Compound & Space group & Case & Method & Cp (300 K) [J/(mol K)] & Absolute entropy at 298.15 K [J/(mol K)] & expt. \\
\hline
α-Sn & #227 & - & GGA-PBEsol & 24.23 & 44.19 & heat capacity = 25.8 J/(mol K) (grey, 298 K), standard entropy = 44.1 J/(mol K) (grey, 298 K) \\
ZnTe & - & P = 3 GPa & GGA-PBEsol & 47.90 & 80.08 & ZnTe (F-43m) at ambient pressure: heat capacity = 49.78 J/(mol K) (300 K, handbook value); ZnTe (zincblende, F-43m) at ambient pressure: standard entropy = 77.8 J/(mol K) (298 K) \\
rock-salt PbSe & - & - & GGA-PBEsol & 51.06 & 101.56 & heat capacity = 50.2 J/(mol K) (298.15 K, evaluated compilation), standard entropy = 102.5 J/(mol K) (298.15 K, evaluated compilation) \\
rock-salt KCl & Fm-3m & at 8 GPa & DFT-LDA & 47.10 & 65.44 & KCl (Fm-3m) at ambient pressure: heat capacity = 51.3 J/(mol K) (298 K), standard entropy = 82.68 J/(mol K) (298 K) \\
NaCl-type ScSb & - & - & GGA-PBEsol & 48.48 & 70.24 & - \\
fcc La & Fm-3m & - & GGA-PBEsol & 25.97 & 59.21 & La (hexagonal, P63/mmc): heat capacity = 26.4 J/(mol K) (293 K), standard entropy = 57 J/(mol K) \\